Simulation summary

Compound; Symmetry; Functional; Remark; Theoretical E_gap [eV]; measured
Ta3SeBr4Cl3; P3m1; HSE06; -; 1.64; -
La3PS2; P-3m1; HSE06; -; 0.00; -
RbCeZnSe3; Cmcm; HSE06; -; 3.03; -
AcBeNpN3; P21/m; r2SCAN; -; 0.00; -
β-silver monoiodide; -; G0W0 with spin-orbit coupling; -; 2.65; band gap = 2.8 eV (wurtzite, 300 K)
LuZrCu2Ga2; P-6m2; WC; -; 0.00; -
HoCuW2O8; P2/c; HSE06; 4f levels left out; 2.07; -
Rb2ZnSnTe4; I-42m; HSE06; -; 1.57; -
ScCuS2; P-421m; optB88-vdW; -; 0.92; ScCuS2 (P3m1): band gap = 2.05 eV (powder, diffuse reflection spectroscopy)
Ti2SeS3; R-3m; r2SCAN+rVV10; -; 0.00; -
IrSnTe; P21/c; HSE06; -; 0.49; -
PtSe; P42/m; r2SCAN+rVV10; -; 0.31; -
Zn3FeO4; Amm2; HSE06; -; 0.56; -
PbZn4SiTeO10; Pnma; HSE06; -; 4.10; -
Ti5ON4; P63/mmc; r2SCAN; -; 0.00; -
Ti2NbVO8; P2/m; PBEsol+DMFT; -; 0.90; -